Simulation summary

Calculations on Be₂GeS₄ (space group I4̄, tetragonal) with DFT-r2SCAN yield a volume of 17.5 Å^3/atom.
Calculations on an Ag-for-Zn substitution in Ir₃Zn (space group I4/mmm, tetragonal) (1 in 8) with DFT-HSE06 yield a substitution energy of 2.13 eV.
Calculations on K₂NpIr₃O₁₂ (space group R3̄m, rhombohedral) with DFT-r2SCAN yield a density of electronic states at εF of 0.23 per eV per atom.
With HSE06 + SOC, we obtain for BaCdPF (space group P4/nmm, tetragonal) an intrinsic conductivity per unit relaxation time (σ/τ) at T = 900 K of 8.8e-05 ×10¹⁸ per Ω m s.
Calculations on L10 PtPd (space group P4/mmm, tetragonal) with TPSS yield a bulk resistivity × MFP, basal plane of 4.162 10⁻¹⁶ Ω m² and a ρλ along the c-axis of 4.460 10⁻¹⁶ Ω m².
Calculations on BaAl₂As₂ (space group P2₁/c, monoclinic) with r²SCAN+rVV10 yield a main component Vzz of the EFG tensor at Ba of -3.55 ×10²¹ V/m², a barium electric field gradient (EFG) asymmetry parameter of 0.32, a magnitude of e²qQ/h at the Ba site of 20.3 MHz and a max. NQR freq. (Ba) of 10.3 MHz.
Calculations on interstitial hydrogen impurity at the interface between Pd(001) and GaN(0001) (0.71×10¹⁴ per cm²) with DFT-r2SCAN (remark: the reference site may not be converged; an idealized interface; this method failed its lab check on Si and Ge) yield a segregation energy E_seg from the GaN interior of -2.17 eV and an energy change on moving the impurity from bulk palladium to the interface of -0.13 eV.
With r²SCAN + SOC, we obtain for Rb2SiOS2 (space group C2/m) a bandgap (r2SCAN, SOC included) of 4.02 eV.
With DFT-r2SCAN, we obtain for BaNiH₃ (space group P6₃/mmc, hexagonal) (remark: the magnetic order is undecided) a maximum local moment m_max of 0.34 Bohr magnetons, a saturation magnetic polarisation Js of 0.00 T, a Fermi-level spin polarization magnitude of 0.00 % and an energy of the lowest non-ferromagnetic order relative to the ferromagnetic state of -2 meV per magnetic atom.
Calculations on Mo₅C₂ (space group C2/c, monoclinic) with DFT-r2SCAN yield a main component Vzz of the EFG tensor at C of -0.14 ×10²¹ V/m² and a carbon electric field gradient (EFG) asymmetry parameter of 0.78.
Calculations on WFeBi₂ (space group P3̄m1, trigonal) with r²SCAN+rVV10 yield a mass density of 12.11 g/cc, an energy above the lowest-energy combination of other phases of 775 meV per atom, a cohesive energy of 3.83 eV/atom and a DOS at EF of 0.62 per eV per atom.
Calculations on ZrV₃O₉ (space group Cc, monoclinic) with r²SCAN+U yield a mh* at 3° from [101̄] of 7.0 m0, a hole effective mass along b of 7.9 m0 and a mh* at 19° from [101] of 9.4 m0.
Calculations on a (001)-oriented Cr₃B₄ surface (space group Immm, orthorhombic) (top layer Cr, then B) with DFT-r2SCAN yield a sphere-integrated magnetic moment of the topmost chromium atoms of 2.59 Bohr magnetons.
With DFT-r2SCAN, we obtain for NaBiB₂O₅ (space group C2, monoclinic) a m* of holes at 14° from the c-axis of 3.1 m0, a hole effective mass along b of 5.6 m0 and a hole effective mass at 14° from the normal to the bc plane of 6.0 m0.
Calculations on KTlPbSe₂ (space group C2/m, monoclinic) with r²SCAN+rVV10 shifted to the HSE06 gap yield a 589 nm refractive index along an indicatrix axis inclined at 20° to a of 2.94, a RI at 589 nm (49° from the c axis) of 3.40 and a refractive index along the b axis at 589 nm of 4.30.
With r²SCAN+rVV10, we obtain for AgSnTeSe₄ (space group Imma, orthorhombic) an Ag 4d orbital occupancy per atom of 9.8, a mean energy of the filled silver 4d states measured from the Fermi level of -4.36 eV, a Sn 5s orbital occupancy per atom of 1.5, a mean energy of the filled tin 5s states measured from the Fermi level of -7.38 eV, a Sn 5p orbital occupancy per atom of 2.0 and a Te 5s orbital occupancy per atom of 2.0.
With DD-RSH-CAM, we obtain for an interstitial P atom in polar orthorhombic ZrO₂ a (5+/3+) transition level above the valence band of 3.36 eV, a (5+/3+) transition level below the conduction band of 3.08 eV, a (3+/1+) transition level above the valence band of 4.10 eV, a (3+/1+) transition level below the conduction band of 2.35 eV, a (1+/1−) transition level above the valence band of 4.62 eV and a (1+/1−) transition level below the conduction band of 1.82 eV.
Calculations on Cs₂KIrF₆ (space group Fm3̄m, cubic) with DFT-r2SCAN yield an electron DOS mass mde of 5.2 m0, an electron effective density of states (Nc) at 300 K of 3e+20 cm⁻³, a gap to the next-higher conduction band of 0.11 eV, a hole effective mass mh* of 24 m0, a valence-band density-of-states effective mass of 42 m0 and an effective DOS Nv (T = 300 K) of 6.9e+21 cm⁻³.
Calculations on NaO3 (space group P21) (at 10 GPa) with DFT-PBEsol (remark: doubtful: the cells may differ in a second way, such as a distortion that only some of them made, so their differences needn't come from the stated change) yield a wavenumber of the lowest-lying optical phonon at the Brillouin zone centre (negative if imaginary) of 121.0 cm-1.
With DFT-r2SCAN, we obtain for Y₂Mn₂B₂C (space group C2/m, monoclinic) an absorptive part of the interband relative permittivity at 0.5 eV of 31, an absorptive part of the interband relative permittivity at 0.75 eV of 23, an absorptive part of the interband relative permittivity at 1 eV of 20, an absorptive part of the interband relative permittivity at 1.25 eV of 20, an absorptive part of the interband relative permittivity at 1.5 eV of 18 and an absorptive part of the interband relative permittivity at 2 eV of 15.
Calculations on a (101)-oriented FeCo₄Al surface (space group C2/m, monoclinic) with DFT-r2SCAN yield a work function of 4.79 eV.
With DFT-r2SCAN, we obtain for a (113)-oriented Cu₂CdGeTe₂Se₂ surface (space group Fmm2, orthorhombic) a surface energy per unit area of 0.38 J/m^2.
Calculations on Cs₃TaS₄ (space group Pnma, orthorhombic) with r²SCAN+rVV10 yield an average Cs Bader charge of 0.82 e, an average Ta Bader charge of 2.05 e and an average S Bader charge of -1.13 e.
Calculations on BaMg₂PtAu (space group I4mm, tetragonal) with DFT-HSE06 yield a computed E_gap of 0.00 eV.
With DFT-r2SCAN, we obtain for a Ta-for-Ga substitution in a-Ga₄₀O₆₀ (mean over sites) (remark: the same calculation in HSE06 failed its lab check; a learned potential made the glass; only 2 of 6 sites gave a value) a (1+/0) donor level above the valence band of 2.91 eV.
With HSE06 + SOC, we obtain for p-type carriers in SrAgAlF₆ (space group P3̄1c, trigonal) (remark: The holes are so heavy that they may hop rather than move in bands, which the calculation assumes) a thermoelectric power (TEP) at 300 K with doping of 1e+18 per cubic centimetre of 834 μV K⁻¹, a thermoelectric power (TEP) at 300 K with doping of 1e+19 per cubic centimetre of 636 μV K⁻¹, a thermoelectric power (TEP) at 300 K with doping of 1e+20 per cubic centimetre of 437 μV K⁻¹ and a thermoelectric power (TEP) at 300 K with doping of 1e+21 per cubic centimetre of 238 μV K⁻¹.
Calculations on ordered Ge₀.₆Sn₀.₄SSe (space group P3m1, trigonal) with r²SCAN+rVV10 yield a volume of 22.7 Å^3/atom.
With r²SCAN+U, we obtain for K₂Pu₂O₇ (space group P2₁/m, monoclinic) a convex hull distance ΔE_hull of 14 meV per atom and a mass density of 6.40 g/cc.
With r²SCAN + SOC, we obtain for electrons in TbAsO4 (space group I41/amd) a thermoelectric power (TEP) at 600 K with doping of 1e+18 per cubic centimetre of -485 μV K⁻¹, a thermoelectric power (TEP) at 600 K with doping of 1e+19 per cubic centimetre of -290 μV K⁻¹ and a thermoelectric power (TEP) at 600 K with doping of 1e+20 per cubic centimetre of -119 μV K⁻¹.
Calculations on TlGeS₂ (space group Pnma, orthorhombic) with DFT-r2SCAN yield a net spin moment of 0.00 μB per atom.
Experimentally, unstrained BP (F-43m) has a band gap of 2.0 eV (300 K). Calculations on wurtzite BP (-2.4% uniaxial strain along [0001]) with DFT-PBEsol yield a computed E_gap of 0.86 eV.
Calculations on BaAgF₄ (space group I4/mcm, tetragonal) with DFT-r2SCAN yield a maximum phonon frequency of 476 cm-1, an ωLO,max at Γ of 470 cm-1, an average phonon wavenumber of 200 cm-1, a Debye temperature from the mean phonon frequency of 383 K, a width of the largest phonon bandgap of 34 cm-1 and a zero-point energy (ZPE) of 37.1 meV per atom.